Calculated properties

Y₂SnGe (#11) by r²SCAN => reflectance dip wavelength 720 nm, reflectance at the dip 39 %
Y₂SiSe(100) slab (#141) by r²SCAN => surface energy per unit area 0.74 J m⁻²
NaLi₂BiI₆ (#146) by HSE => mean atomic volume 36.1 Å3/atom
Y₂Fe₂Al (#127) by r²SCAN => reflectance (λ = 450 nm) 55 %, reflectance (λ = 550 nm) 55 %, reflectance (λ = 633 nm) 54 %, reflectance (λ = 650 nm) 54 %
SrCuAg (#119) by r²SCAN => interband contribution to ε2 at 0.5 eV 47, interband contribution to ε2 at 0.75 eV 27, interband contribution to ε2 at 1 eV 25, interband contribution to ε2 at 1.25 eV 19, interband contribution to ε2 at 1.5 eV 16, interband contribution to ε2 at 2 eV 13
cryolite (Na₃AlF₆) by HSE => E_f -3.26 eV/atom [lab value: formation enthalpy -3312 kJ/mol (298 K, Kubaschewski's thermochemical tables)]
VGa (#63), -0.75% biaxial strain in the (001) plane by r²SCAN => mean atomic volume 13.8 Å3/atom
82.4SiO₂–17.6Ta₂O₅ glass (mol%) by HSE (remark: a learned potential made the glass) => calculated E_gap (incl. tail states) 5.295 eV
MgTlAsCl₆ (#149) by HSE => calculated smallest valence-to-conduction band gap at the same k-point 4.185 eV
Ta2MoGe2Si4 (C2), at 9 GPa by r²SCAN => mean atomic volume 14.0 Å3/atom
AgZnPS₄ (#33), N replacing S (N_S), site 4a at 0.11 0.75 0.33, in the growth that favours it most by r2SCAN with HSE06 band edges (remark: further charges may be stable) => formation energy for EF in the middle of the band gap 1.82 eV
BaTe₂ (#62), free holes by r2SCAN + SOC (remark: The undoped crystal's own electrons and holes change the coefficient by 10 μV/K or more up to 10¹⁸ per cm³ at 600 K and up to 10¹⁹ at 900 K, and the second set's often at heavier doping and lower temperature too. Those values, of which some even have their sign reversed, hang on the gap, and on giving electrons and holes the same relaxation time. r2SCAN usually makes a gap too narrow. HSE06 gives these bands a gap of 0.76 eV) => maximum PF/τ at 300 K 11 ×10¹⁰ W/(m K² s), maximum PF/τ at 600 K 20 ×10¹⁰ W/(m K² s), maximum PF/τ at 900 K 23 ×10¹⁰ W/(m K² s)
TlCdCo₂Cl₈ (#2) by r2SCAN+U+rVV10 => unsigned quadrupole coupling constant (QCC) of Co 54.9 MHz, highest-frequency Co NQR line 11.7 MHz
Sr₂PdSi₃ (#191) by r²SCAN => maximum ρλ over the transport axes 35.3 ×10⁻¹⁶ Ω m²
HgCdTe₂ (#160), at 300 K by r2SCAN+rVV10 => median mean free path Λ of thermal energy carriers 15 nm, median speed of heat-carrying phonons 1.3 km/s, median lifetime of the phonons responsible for heat conduction 12 ps
FeGa₂Se₄ (#82) by r²SCAN => elastic tensor component C11 50.1 GPa, elastic tensor component C12 38.6 GPa, elastic tensor component C13 33.6 GPa, elastic tensor component C33 60.0 GPa, elastic tensor component C44 33.8 GPa, elastic tensor component C66 28.8 GPa
AgBiW₂O₈ (#12) by r²SCAN => number of 5d electrons per tungsten atom in filled states 3.1, barycentre of the filled part of the W 5d band referenced to the valence band edge Ev -4.74 eV, number of 2p electrons per oxygen atom in filled states 4.9, barycentre of the filled part of the O 2p band referenced to the valence band edge Ev -3.14 eV
MgZrTeO6 (P-31c) by r²SCAN => one-dimensional rms displacement of Mg atoms at 0 K 0.057 Å, one-dimensional rms displacement of Zr atoms at 0 K 0.038 Å, one-dimensional rms displacement of Te atoms at 0 K 0.029 Å, one-dimensional rms displacement of O atoms at 0 K 0.054 Å
orthorhombic BaPdS₂ (010) with a fluorite CaF₂ (111) overlayer by r2SCAN+rVV10 with HSE06 band edges => VBO (CaF₂ − BaPdS₂) -5.23 eV, CBO (CaF₂ − BaPdS₂) 3.06 eV
In3Ga3PSb5 (Pmm2) by PET-MAD-S 1.6 (machine-learned potential) (remark: doubtful: it relaxed to a cell whose proportions differ from the given one's by over 8%) => mean atomic volume 24.7 Å3/atom
Cs₃Ce₂YSe₆ (#12) by r2SCAN+rVV10 => electron DOS mass mde 1.6 m₀, effective density of states in the conduction band at 300 K 5e+19 per cm³, splitting between the lowest CB and the next like-spin CB 0.08 eV, hole DOS mass mdh 31 m₀, Nv at 300 K 4.3e+21 per cm³, energy separation to the next valence band of the same spin 1.51 eV
Ca₂Rh₅B₄ (#69) by r²SCAN => EFG Vzz (Ca) -2.89 ×10²¹ V/m², Ca quadrupolar asymmetry parameter ηQ 0.95, unsigned quadrupole coupling constant (QCC) of Ca 2.85 MHz, highest-frequency Ca NQR line 0.553 MHz, EFG Vzz (B) 0.76 ×10²¹ V/m², B quadrupolar asymmetry parameter ηQ 0.66
Sr₂OS (#166), on the lattice of Ba2OS by r²SCAN (remark: doubtful: two programs disagree under PBEsol) => minimum optical phonon frequency ω_min at the Γ point (imaginary modes negative) -55.12 cm-1
HfPdGa (#194) by r²SCAN => EFG Vzz (Hf) -11.4 ×10²¹ V/m², Hf quadrupolar asymmetry parameter ηQ 0.01, unsigned quadrupole coupling constant (QCC) of Hf 928 MHz, highest-frequency Hf NQR line 199 MHz, EFG Vzz (Pd) 10.1 ×10²¹ V/m², Pd quadrupolar asymmetry parameter ηQ 0.01
LiFe₂F₆ (#102) by r2SCAN+U and HSE06 => centre of the most intense infrared absorption band 444 cm-1, IIR of the strongest band 556 km/mol, total integrated IR intensity 2887 km/mol, wavenumber of the highest-lying longitudinal polar phonon 598 cm-1
ScSi on Ga₂AsSb (110) by r²SCAN => interface energy 0.23 J m⁻²
GaH₂(BH₄) (#15), free holes by r2SCAN + SOC => thermoelectric power (TEP) at 300 K with doping of 1e+18 per cubic centimetre 603 μV K⁻¹, thermoelectric power (TEP) at 300 K with doping of 1e+19 per cubic centimetre 406 μV K⁻¹, thermoelectric power (TEP) at 300 K with doping of 1e+20 per cubic centimetre 218 μV K⁻¹, thermoelectric power (TEP) at 300 K with doping of 1e+21 per cubic centimetre 77 μV K⁻¹
cubic ZnS (110) with a 4H-CdBr₂ (0001) [4H polytype] overlayer by r2SCAN+rVV10 with HSE06 band edges => VBO (CdBr₂ − ZnS) -1.11 eV, CBO (CdBr₂ − ZnS) -0.63 eV
Pt₂GaGe (#11) by r²SCAN => unscreened Drude plasma frequency ħω_p 3.97 eV, smallest principal value of unscreened ħω_p 2.72 eV, lowest volume plasmon energy Ep 17.88 eV, solar absorptance αs (opaque) 47 %, T_vis of a 10 nm film 22 %, spectral extent of optical hyperbolicity 0.00 eV
Cu₂TiO₄ (#2) by r²SCAN => mean atomic volume 10.8 Å3/atom
CoGa₂O₄ (#227), temperature: 300 by Boltzmann equation in the hybrid HSE06 => HSE06 mean relative line width of the phonon modes at 300 K from the Peierls-Boltzmann equation 1.59 %, HSE06 BTE fraction of phonon thermal conductivity arising from intermode tunneling at 300 K 3.49 %
In₂Te₂Se (#9), at 600 K by r2SCAN+rVV10 => phonon thermal conductivity 0.83 W/(m K), isotopically pure lattice thermal conductivity 0.83 W/(m K), polycrystalline lattice thermal conductivity (100 nm grain size) 0.65 W/(m K), phonon thermal diffusivity Dph 0.69 mm²/s, isochoric heat capacity per unit volume 1.21 MJ/(m³ K), anharmonic linewidth/frequency (heat-capacity-weighted, %) 5.5